{"formula": "ClF6PTl2", "sg": "R-3m, #166", "xc": "r2SCAN", "electrons per atom (filled shells, Cl 3p)": 5.5, "band centre from the valence band top (filled shells, Cl 3p) [eV]": -0.80, "electrons per atom (filled shells, F 2p)": 5.5, "band centre from the valence band top (filled shells, F 2p) [eV]": -4.75}
{"formula": "Cu4ScVZn2", "sg": "P4/mmm, #123", "xc": "r²SCAN+SOC", "orbital moments (spins along c, V) [μB]": -0.016}
{"formula": "Br4FeNaRb", "sg": "P2_1, #4", "xc": "r²SCAN+U+rVV10", "nearest neighbours (Fe–Br) [Å]": 2.44, "nearest neighbours (Na–Br) [Å]": 2.95, "nearest neighbours (Rb–Br) [Å]": 3.37}
{"formula": "Hf2NiTa", "sg": "P4/mmm, #123", "xc": "r2SCAN", "plasma frequency [eV]": 3.65, "rms Fermi velocity [×10⁵ m/s]": 3.68, "resistivity times mean free path [×10⁻¹⁶ Ω m²]": 15.3, "lowest plasma frequency [eV]": 2.85, "highest plasma frequency [eV]": 3.99, "resistivity times mean free path along best axis [×10⁻¹⁶ Ω m²]": 13.2}
{"formula": "BeHf6N4", "sg": "Cmcm, #63", "case": "(130) facet", "xc": "r2SCAN", "surface energy [J/m²]": 1.9}
{"formula": "Ge3S4Sr", "sg": "Pm, #6", "xc": "r2SCAN", "distance to the next valence band [eV]": 0.02}
{"formula": "CN2OSr2", "sg": "R-3m, #166", "xc": "r2SCAN", "mean on site force constant (Sr) [N/m]": 115, "mean on site force constant (C) [N/m]": 868, "mean on site force constant (O) [N/m]": 75, "mean on site force constant (N) [N/m]": 490}
{"formula": "La2Rh8As", "sg": "Amm2", "xc": "r2SCAN", "nearest neighbours (Rh–As) [Å]": 2.33, "nearest neighbours (Rh–Rh) [Å]": 2.61, "nearest neighbours (La–Rh) [Å]": 3.02}
{"formula": "B2Rh3Sc", "sg": "P6/mmm, #191", "xc": "r2SCAN", "log moment slope with log volume": 1.70, "hydrostatic bulk modulus [GPa]": 231}
{"formula": "BeMgS2", "sg": "P4_12_12, #92", "xc": "DD-r²SCANH", "excess of the least direct gap over the band gap by DD-r2SCANH [eV]": 0.09}
{"formula": "Mg2MoO6Zn", "sg": "R3, #146", "xc": "r2SCAN", "calculated least direct gap [eV]": 2.64}
{"formula": "CaO3Pd", "sg": "Pnma, #62", "xc": "r2SCAN", "energy above hull [meV/atom]": 41, "cohesive energy [eV/atom]": 4.59, "density [g/cm³]": 5.65}
{"formula": "ClGaS", "sg": "Pmn2_1, #31", "xc": "r²SCAN+rVV10", "band centre from the valence band top (filled shells, Cl 3p) [eV]": -1.41}
{"formula": "N7ScSi4Sr", "sg": "P6_3mc, #186", "xc": "r2SCAN", "elastic constant (C11) [GPa]": 378, "elastic constant (C12) [GPa]": 115, "elastic constant (C13) [GPa]": 95.2, "elastic constant (C33) [GPa]": 408, "elastic constant (C44) [GPa]": 123}
{"formula": "BeCdSe2", "sg": "I-42d", "xc": "HSE06", "formation energy [eV per atom]": -0.8}
{"formula": "Cr4InLiO8", "sg": "F-43m, #216", "xc": "r²SCAN+U", "distance to the next valence band of its spin [eV]": 0.00}
{"formula": "Cs2Hg6S7", "sg": "P4_2nm, #102", "xc": "SCAN", "calculated band gap [eV]": 0.8, "lab value": "band gap 1.63 eV (single crystal, direct, undoped)"}
{"formula": "GdNbO4", "sg": "C2/c", "case": "(010) surface, ending in 2 O over Gd, from the bulk band edges", "xc": "r2SCAN", "surface electron affinity [eV]": 3.4}
{"formula": "Sc2O3", "sg": "C2/m", "xc": "HSE06", "calculated band gap [eV]": 5.5, "lab value": "Sc2O3 (Ia-3): band gap 6.0 eV (approximate)"}
{"formula": "Zr2TiNb6", "sg": "Fmmm", "case": "at 6 GPa", "xc": "r2SCAN", "lattice constant a [Å]": 4.672, "lattice constant b [Å]": 9.974, "lattice constant c [Å]": 14.10, "density [g/cm³]": 7.965, "mean distance to the nearest neighbour [Å]": 2.786, "shortest distance from Ti to its first shell of neighbours [Å]": 2.913}
{"formula": "Hf2TiO6", "sg": "P42/mnm", "xc": "r2SCAN", "volume [Å³ per atom]": 12}
{"formula": "SrZn5", "sg": "Cmcm", "xc": "r2SCAN", "plasma frequency [eV]": 4.56, "rms Fermi velocity [×10⁵ m/s]": 6.59, "resistivity times mean free path [×10⁻¹⁶ Ω m²]": 16.5, "lowest plasma frequency [eV]": 4.26, "highest plasma frequency [eV]": 4.72, "resistivity times mean free path along best axis [×10⁻¹⁶ Ω m²]": 15.8}
{"formula": "β-tellurium dioxide", "sg": "Pbca, #61", "xc": "G0W0 with spin-orbit coupling", "calculated band gap [eV]": 3.8, "lab value": "optical gap 3.7 eV (optical absorption)"}
{"formula": "CsF6HfNa", "sg": "P-31c, #163", "xc": "r2SCAN", "volume [Å³ per atom]": 21}
{"formula": "AlFeLa2O6", "sg": "Fm-3m, #225", "case": "1 + 1 superlattice", "xc": "PBEsol+SOC", "remark": "doubtful: the run may have ended in a false, metastable or unconverged electronic or spin state", "magnetic moment [μB per atom]": 0.3}
{"formula": "Co4Fe7Ga", "sg": "P-1, #2", "case": "(12-1) facet", "xc": "r2SCAN", "surface energy [J/m²]": 2.4}
{"formula": "lanthanum diantimonide", "sg": "P2_1/c, #14", "case": "(010) facet, 14.5 Å film", "xc": "r2SCAN", "work function [eV]": 3.7}
{"formula": "Ag4Li2Te3", "sg": "P-3m1, #164", "case": "gap: HSE06", "xc": "Meep, on r²SCAN+D4 with the gap of HSE06", "mask's difference in best focus between two pitches [nm]": 8.7, "contrast of the mask's dense lines [%]": 93.8}
{"formula": "Nd3Sb5Ti", "sg": "P6_3/mcm, #193", "case": "recoil-free γ-ray resonance absorption by antimony-121", "xc": "r²SCAN+rVV10", "mean isomer shift against InSb [mm/s]": 0.28}
{"formula": "AgIn8Sr2", "sg": "P4/mmm, #123", "xc": "r2SCAN", "width of hyperbolic range [eV]": 0.00, "mean interband ε2 from 800 to 2500 nm": 59}
{"formula": "AlCLuO", "sg": "R-3m, #166", "xc": "RS-DDH", "calculated smallest direct gap [eV]": 2.295}
{"formula": "AsIrO6Rh", "sg": "P-31c, #163", "xc": "r2SCAN", "states at the Fermi level per eV per atom of its element (Rh 4d)": 0.52, "states at the Fermi level per eV per atom of its element (Ir 5d)": 1.31, "states at the Fermi level per eV per atom of its element (As 4s)": 0.021, "states at the Fermi level per eV per atom of its element (As 4p)": 0.020, "states at the Fermi level per eV per atom of its element (O 2p)": 0.20}